Computed values

ZnTaN2 [P21/m]; r2SCAN; magnetic moment: 0.00 μB/atom
LaSeS [I4/mmm]; r2SCAN; ΔEf: -2.05 eV/atom
Ga2Al4N3As3 [P3m1], uniaxial strain ∥ [1-100]: -1.6%; PBEsol; density of states within about 0.4 eV of the Fermi energy: 0.118 states/eV per atom; strain energy: 1.375 meV per atom; uniaxial stress (+ tensile, − compressive): -1.821 GPa
MgGeO3 [R3c]; r2SCANh; calculated smallest direct gap: 4.71 eV; bandgap calculated with spin–orbit coupling (SOC): 4.62 eV; mass per unit volume: 5.15 g cm⁻³; energy relative to the most stable decomposition products: 80 meV per atom; vs measured: MgGeO3 (Pbca): optical gap 5.68 eV (polycrystal, 295 K, diffuse reflectance); MgGeO3 (ilmenite, R-3): density 4.97 g/cm³
CuCdAlTe3 [Cm]; an optimally tuned hybrid (PBE-based); tuned short-range exact-exchange mixing parameter: 32.8 %; spread of the Wannier function used for tuning: 3.10 Å²
takedaite (Ca3(BO3)2), (01-12) surface; r2SCAN; E_surf: 0.85 J/m2
Ca2Rh5SnSi2 [P4/mbm]; r2SCAN; closest Rh–Si contact distance: 2.38 Å; closest Rh–Sn contact distance: 2.81 Å; closest Ca–Si contact distance: 2.83 Å
Rb2Sn(IO3)6 [R-3]; r2SCAN; E_above_hull: 0.0 meV per atom; cohesion energy: 3.09 eV/atom; mass per unit volume: 5.02 g cm⁻³; formation energy with SOC: -0.722 eV/atom
Y2TiAlN [P4/mmm]; r2SCAN; absorptive part of the interband relative permittivity at 3 eV: 14; absorptive part of the interband relative permittivity at 5 eV: 5.7
NpTeI [Pmmn]; r2SCAN+rVV10; cohesion energy: 4.30 eV/atom; mass per unit volume: 6.67 g cm⁻³; formation energy with SOC: -1.235 eV/atom
Ca3AuIn3Si2 [P-62m]; MS2 (remark: doubtful: it includes the strain energy of another functional's geometry); ΔEf: -0.49 eV/atom
Mo5Ge3 [I4/mcm], (100) surface, ending in Mo over Ge; r2SCAN; isotropic part of the surface stress tensor (positive for tension): 2.2 N/m